Y6Mg5Au (Cmmm)
functional: r2SCAN meta-GGA
real part of the relative permittivity at 633 nm: -3.8
ε″(633 nm): 18

BaGeSi3O9 (P-6c2), Si_Ge center, growth conditions giving the lowest defect formation energy
functional: r2SCAN with HSE06 band edges
formation energy at the VBM for charge state +1: -0.75 eV

Ga3Co (P42/mnm)
functional: r2SCAN meta-GGA
remark: without LO-TO splitting
ω_max(Γ): 327 1/cm

TiIrGe (Pnma)
functional: TM
ΔEf: -0.80 eV per atom

AlPtY4 (F-43m)
functional: r2SCAN meta-GGA
number of electrons outside the atoms per formula unit: 0.19

D019 SnMg3
functional: r2SCAN meta-GGA
second-largest principal plasma energy ħω_p as a fraction of the largest: 0.85
solar absorptivity of a planar surface: 24 %
luminous transmittance in daylight (200 nm film): 0.00 %
plasmonic FOM (−Re ε/Im ε) at 555 nm: 0.90
reflectivity R(λ = 555 nm): 76 %
absolute reflectance anisotropy between polarizations at 555 nm: 3 points

TiCO3 (P21)
functional: r2SCAN+U+rVV10
ΔEf: -2.37 eV per atom

CsNa2CuO2 (I4/mmm)
functional: AM05
remark: without LO-TO splitting
ω_max(Γ): 598 1/cm

PtBaGe (P213)
functional: PBEsol + SOC
λ: 0.20
relative contribution of the three lowest phonon branches to λ: 16 %
superconducting Tc: 0.00 K
anisotropic Tc: 0.00 K
Sommerfeld constant γ including the electron-phonon factor (1 + λ): 1.9 mJ/(K² mol of formula units)
spin-summed Fermi-level DOS: 0.22 per eV per atom

Ba3P3N7 (P2/c)
functional: r2SCAN meta-GGA
calculated aV (lowest direct gap): -2.47 eV
modulus of hydrostatic compression: 94.3 GPa

Al5InSb6 (P3m1), Ge_In center, 1 in every 4 substituted
functional: r2SCAN+rVV10
remark: doubtful: the moment doesn't fit the electron count, so bands are partly filled on this k-mesh
net spin magnetic moment per cell: 0.558 μ_B
highest spin moment of any atom: 0.070 μ_B

PuLaRb2O6 (Fm-3m)
functional: r2SCAN+U
cell volume per atom: 17.1 Å3/atom

C20H22Br2N2O2 (P-1)
functional: r2SCAN+rVV10
Vzz(O): -14.1 ×10²¹ V/m²
asymmetry parameter η of the O EFG tensor: 0.81
modulus of the oxygen nuclear quadrupole coupling e²Qq/h: 8.75 MHz
maximum oxygen nuclear quadrupole resonance (NQR) frequency: 2.39 MHz
Vzz(N): -2.42 ×10²¹ V/m²
asymmetry parameter η of the N EFG tensor: 0.18

P6/mmm CoSn(0001) on R-3 ZnTiO3(0001)
functional: r2SCAN+rVV10
shortest distance across the interface: 2.40 Å
dipole-induced potential shift at the interface: -0.07 eV

SrAl2Si2 (P-3m1)
functional: r2SCAN meta-GGA
incompressibility: 64 GPa
expt.: bulk modulus 64 GPa (alpha, trigonal CaAl2Si2-type, powder, 300 K, high-pressure synchrotron XRPD)

BaNaP3O9 (P212121), for T = 300 K
functional: r2SCAN meta-GGA
intragranular κ_lat along the a axis (grain size 100 nm): 0.72 W/(m K)
single-grain lattice thermal conductivity κl (b axis, 100 nm grain): 0.95 W/(m K)
lattice thermal conductivity along the c axis within a single 100 nm grain: 0.84 W/(m K)